Q: What does r²SCAN give for GaTaO4 in Cmmm?
A: The highest polar longitudinal frequency is 802 cm-1.

Task: estimate the r²SCAN result for La2Zr2O7 in C2/m.
Answer: field gradient Vzz (La) -11.4 ×10²¹ V/m², field gradient's asymmetry (La) 0.69, quadrupole coupling size (La) 56.8 MHz, highest NQR line (La) 11.5 MHz, field gradient Vzz (Zr) -2.21 ×10²¹ V/m² and field gradient's asymmetry (Zr) 0.60

Q: What does r²SCAN give for the (001) surface of ReIr in Pmma?
A: The surface energy is 3.15 J/m2.

Task: estimate the r²SCAN+rVV10 result for the chromium (100)/zirconium triselenide monolayer contact (remark: the sheet didn't stay whole).
Answer: unrelaxed work of separation 5.192 J/m², spacing 1.748 Å, work function of the contact 4.201 eV and change of vacuum level on adding the sheet 0.861 eV

Task: estimate the r²SCAN result for In2AlSb3 in P1.
Answer: density of states within about 0.4 eV of the Fermi level 0.364 states/eV per atom

Task: estimate the r²SCAN result for Ba2Pd6PtGe in C2/m.
Answer: states at the Fermi level 0.29 per eV per atom

Task: estimate the r²SCAN + SOC result for Ca2CoRhN2 in Pmmm.
Answer: orbital moments (spins along c, Co) 0.061 μB, orbital moments (spins along c, Rh) 0.004 μB, orbital moments (spins along b, Co) 0.067 μB and orbital moments (spins along b, Rh) 0.007 μB

Q: What does r²SCAN give for Y3Rh3In2Sn in Amm2?
A: The plasma frequency is 3.17 eV, the rms Fermi velocity is 3.69 ×10⁵ m/s, the resistivity times mean free path is 19.7 ×10⁻¹⁶ Ω m², the lowest plasma frequency is 2.33 eV, the highest plasma frequency is 4.23 eV and the resistivity times mean free path along best axis is 12.4 ×10⁻¹⁶ Ω m².

Task: estimate the r²SCAN+rVV10 result for BiBr2F in Immm.
Answer: electrons per atom (filled shells, F 2p) 5.6 and band centre from the valence band top (filled shells, F 2p) -3.77 eV

Q: What does r²SCAN give for Gd2O3 in R-3c?
A: The highest phonon frequency is 572 cm-1, the mean phonon frequency is 278 cm-1, the Debye temperature of the mean phonon frequency is 533 K, the widest phonon gap is 13 cm-1, the zero point energy is 51.6 meV/atom and the isochoric specific heat at 298 K is 0.289 J/(g K).
As measured, Gd2O3 (C2/m) has a Debye temperature of 362 K (polycrystal, from elastic constants, sonic resonance).

Task: estimate the r²SCAN+rVV10 result for a-Si0.353B0.176N0.471:H (15 at.% H, 2.541 g/cc) (remark: a learned potential made the glass).
Answer: harmonic heat capacity (100 K) 0.190 J/(g K), harmonic heat capacity (150 K) 0.354 J/(g K), harmonic heat capacity (200 K) 0.513 J/(g K), harmonic heat capacity (250 K) 0.657 J/(g K), harmonic heat capacity (300 K) 0.784 J/(g K) and harmonic heat capacity (400 K) 0.981 J/(g K)

Q: What does HSE06 + SOC give for NbSe2Br2 in P-1?
A: The undoped carriers of each sign (900 K) is 4.9e+15 per cm³.

Q: What does rVV10 give for a sheet of SnPt3S2Se6 in Pm (2 monolayers)?
A: The cleavage energy is 0.45 J/m2.

Q: What does r²SCAN shifted to the HSE06 gap give for RbAg2PSeS3 in Cm?
A: The refractive index at 589 nm (at 17° from a) is 2.37, the refractive index at 589 nm (along b) is 2.52 and the refractive index at 589 nm (at 57° from c) is 2.54.

Q: What does r²SCAN+rVV10 with HSE06 band edges give for a phosphorus-on-selenium substitution in BaSe2 in C2/c?
A: The transition level above valence band (+1/0) is 0.14 eV, the transition level below conduction band (+1/0) is 1.50 eV, the transition level above valence band (0/-1) is 1.23 eV and the transition level below conduction band (0/-1) is 0.41 eV.

Task: estimate the r²SCAN with HSE06 band edges result for erbium monosilicide on a silicon (001) substrate, with interfacial B (remark: this method failed its lab check; 4f levels left out).
Answer: electron barrier 0.56 eV and hole barrier 0.56 eV

Q: What does r²SCAN+U give for SrMg2VF8 in Cmmm?
A: The site moments (V) is 2.27 μB.

Q: What does r²SCAN give for Sc5TiRu6 in Cmmm?
A: The mean Bader basin volume (Sc) is 9.9 Å³, the mean Bader basin volume (Ti) is 9.8 Å³ and the mean Bader basin volume (Ru) is 22.0 Å³.

Q: What does r²SCAN+U give for V2(PO4)3 in P2_1/c?
A: The energy above hull is 27 meV/atom and the density is 3.15 g/cm³.

Task: estimate the r²SCAN result for Hf4C2SbP in P-6m2.
Answer: interband ε2 (0.5 eV) 53, interband ε2 (0.75 eV) 41, interband ε2 (1 eV) 40, interband ε2 (1.25 eV) 39, interband ε2 (1.5 eV) 23 and interband ε2 (2 eV) 18

Q: What does r²SCAN give for Y5Ni2Pd in I4/mcm?
A: The field gradient Vzz (Ni) is -4.17 ×10²¹ V/m², the field gradient's asymmetry (Ni) is 0.10, the quadrupole coupling size (Ni) is 16.3 MHz, the highest NQR line (Ni) is 8.18 MHz, the field gradient Vzz (Pd) is -3.22 ×10²¹ V/m² and the field gradient's asymmetry (Pd) is 0.00.

Q: What does HSE06+D3(BJ) give for Hf4ZrS9Te in P3m1 (remark: doubtful: it includes the strain energy of another functional's geometry)?
A: The formation energy is -1.76 eV/atom.

Task: estimate the HSE06 + SOC result for the AlxGa1−xSb (x = 0.8125)–InAs1−xSbx (x = 0.375) heterointerface (substrate: GaSb(001)) (remark: a layer has next to no gap).
Answer: electron barrier from the first layer into the second -1.209 eV, hole barrier from the first layer into the second -0.140 eV, calculated first layer's gap 1.371 eV and calculated second layer's gap 0.022 eV

Task: estimate the r²SCAN result for LiScGa2Cl6 in P2_1/c.
Answer: distance to the next valence band 0.00 eV